First-principles data

r²SCAN run on La3Mg4Ir4 [Immm] finished: modulus of elasticity in shear = 28.2 GPa, E-modulus = 76.4 GPa, Poisson's ratio (μ) = 0.36, crystal density = 9.03 g/cc, hydrostatic bulk modulus = 88.2 GPa, A^U = 0.66
r2SCAN+rVV10 run on MgAlAsSe [Pmn21] finished: modulus of elasticity in shear = 27 GPa, E-modulus = 71 GPa
r²SCAN run on TlPO₃ (thallium metaphosphate) [P4̄2₁c, No. 114] finished: modulus of elasticity in shear = 7 GPa, E-modulus = 20 GPa
r²SCAN run on ScHf₂NbCo₈ [R3m, No. 160] finished: modulus of elasticity in shear = 80.3 GPa, E-modulus = 209 GPa, Poisson's ratio (μ) = 0.30, crystal density = 9.96 g/cc, hydrostatic bulk modulus = 178 GPa, A^U = 0.33
r²SCAN run on Ca₂PdO₄ [Pbam, No. 55] finished: modulus of elasticity in shear = 65 GPa, E-modulus = 166 GPa
r²SCAN run on Ti₄FeSb₂ [I4/mcm, No. 140] finished: modulus of elasticity in shear = 63 GPa, E-modulus = 155 GPa
r²SCAN run on Li₂O₂ (lithium peroxide) [P6̄m2, No. 187] finished: modulus of elasticity in shear = 38.9 GPa, E-modulus = 100 GPa, Poisson's ratio (μ) = 0.29, crystal density = 2.33 g/cc, hydrostatic bulk modulus = 80.4 GPa, A^U = 6.2 [lab value: Li2O2 (P63/mmc): density 2.31 g/cm³, bulk modulus 94.77 GPa (powder, synchrotron XRD in a diamond anvil cell to 57 GPa)]
r²SCAN run on Ta₅GaGe₂ [I4/mcm, No. 140] finished: modulus of elasticity in shear = 126 GPa, E-modulus = 315 GPa, Poisson's ratio (μ) = 0.25, crystal density = 14 g/cc, hydrostatic bulk modulus = 211 GPa, A^U = 0.05
r²SCAN run on MgCrRh₄In₂ [P4/mmm, No. 123] finished: modulus of elasticity in shear = 76.4 GPa, E-modulus = 199 GPa, Poisson's ratio (μ) = 0.30, crystal density = 9.70 g/cc, hydrostatic bulk modulus = 166 GPa, A^U = 0.70
r2SCAN+rVV10 run on ordered ZrSe₁.₅S₀.₅ [Pmn2₁, No. 31] finished: modulus of elasticity in shear = 20.3 GPa, E-modulus = 50.6 GPa, Poisson's ratio (μ) = 0.25, crystal density = 4.93 g/cc, hydrostatic bulk modulus = 27.1 GPa, A^U = 6.2
r²SCAN run on Cu₅Zn [P6̄2m, No. 189] finished: modulus of elasticity in shear = 52.7 GPa, E-modulus = 142 GPa, Poisson's ratio (μ) = 0.35, crystal density = 9.03 g/cc, hydrostatic bulk modulus = 154 GPa, A^U = 0.45
r²SCAN run on LiPtAl2 [Fm-3m] finished: modulus of elasticity in shear = 69.0 GPa, E-modulus = 177 GPa, Poisson's ratio (μ) = 0.28, crystal density = 7.69 g/cc, hydrostatic bulk modulus = 137 GPa, A^U = 2.2